## V2C in P-3m1, on the lattice of Ta2C
DFT (PBEsol) results
average nearest-neighbor distance ⟨d_NN⟩: 2.058 Å
mean distance between the vanadium site and the 3 closest atoms: 2.058 Å

## Cu₂AlPt in I-4m2
DFT (PBEsol) results
bulk resistivity at room temperature: 6.7 uOhm cm

## InBiTl₂O₄ in C2/c
r²SCAN+rVV10 results
E_compound − E_competing phases: 34 meV per atom

## Mg4PCl5 in C2/m
r²SCAN+rVV10 results
formation energy per atom: -1.83 eV atom⁻¹

## Sn₂SiGeO₈ in Immm, +1% biaxial strain in the (001) plane
DFT (PBEsol) results
electron effective mass: 0.18 mₑ

## rocksalt lithium fluoride, +0.5% biaxial strain in the (111) plane
DFT (PBE) results
remark: doubtful
harmonic mean of the directional hole effective masses: 2.422 mₑ

## A15 GaNb₃ in Pm-3n, neutral Ga-site vacancy (VGa), 32-atom cell, Nb-rich
PET-OMAD-S (machine-learned potential) results
remark: doubtful
E_form: 2.64 eV

## Tl₃Lu in Pm-3m
r2SCAN meta-GGA results
magnetic moment: 0.00 μ_B/atom

## Cu₃Si₅P₈ in P-4
r2SCAN meta-GGA results
computed band gap: 0.00 eV

## Ta₂Hf₂Ca₅N₈ in P-3m1
r²SCAN+rVV10 results
V/N: 13.5 Å^3/atom

## GaAgGeSe₄ in I-4, ion: Ag, by: vacancy, directions: 1
a learned potential (on structures that it relaxed and DFT didn't) results
vacancy-mediated Ag migration barrier (MLIP): 0.72 eV

## Zn4B6O13 in I-43m
r²SCAN+rVV10 results
calculated density: 4.30 g/cm^3
E_compound − E_competing phases: -50 meV per atom
cohesive energy (E_coh): 5.90 eV atom⁻¹

## ZnTe in F-43m, +1% uniaxial strain along [111]
GLLB-SC results
electron effective mass: 0.10 mₑ
experiment: unstrained ZnTe (F-43m): electron mass 0.13 m_e

## Be2Al2S5 in C2
HSE06 hybrid DFT results
computed band gap: 3.87 eV

## Li₃AlF₆ (lithium hexafluoroaluminate) in C2
r2SCAN meta-GGA results
calculated density: 2.74 g/cm^3
E_compound − E_competing phases: 40 meV per atom
cohesive energy (E_coh): 4.80 eV atom⁻¹

## Pb₂Al₁₀Mn₇ in P4/nmm
r2SCAN meta-GGA results
calculated density: 5.76 g/cm^3
E_compound − E_competing phases: 34 meV per atom
cohesive energy (E_coh): 3.61 eV atom⁻¹

## alpha-cesium tetraiodocadmate
r²SCAN+rVV10 results
magnetic moment: 0.00 μ_B/atom

## TiKS₂ in P-3m1
WC results
mean density of states in a window of roughly ±0.2 eV centred on E_F: 0.664 states/eV per atom
average Fermi velocity: 2.828 10⁵ m/s
polycrystalline shear modulus in the Voigt-Reuss-Hill approximation: 39.27 GPa
Young's modulus E in the Hill approximation: 98.46 GPa
C11: 113.2 GPa
C12: 37.78 GPa

## VWC₂ in P-3m1
DFT (PBEsol) results
lowest zone-center optical phonon frequency (negative if imaginary): 194.4 1/cm
e-ph resistivity at 300 K (I ∥ ab): 28.60 uOhm cm
phonon-limited resistivity along the c axis at 300 K: 28.20 uOhm cm
e-ph coupling constant: 0.718
electron mean free path at 300 K: 3.085 nm

## LaSbSe in P21/m, no spin
r2SCAN meta-GGA results
V/N: 28.4 Å^3/atom

## Re₃MoS₄Te₄ in R3m
r2SCAN meta-GGA results
a: 7.141 Å
c-axis length: 17.84 Å

## LiMgN (lithium magnesium nitride) in I-4
HSE06 hybrid DFT results
computed E_g^dir: 3.56 eV
experiment: LiMgN (alloy, Fm-3m): band gap 3.3 eV

## YOBr in P4/nmm
G0W0@r²SCAN results
smallest vertical quasi-particle gap at the G₀W₀ level with an r²SCAN reference: 6.78 eV
difference between the direct and fundamental band gaps (G0W0 from r2SCAN): 0.00 eV

## antiperovskite InHo₃N
r2SCAN meta-GGA results
formation energy per atom: -1.20 eV atom⁻¹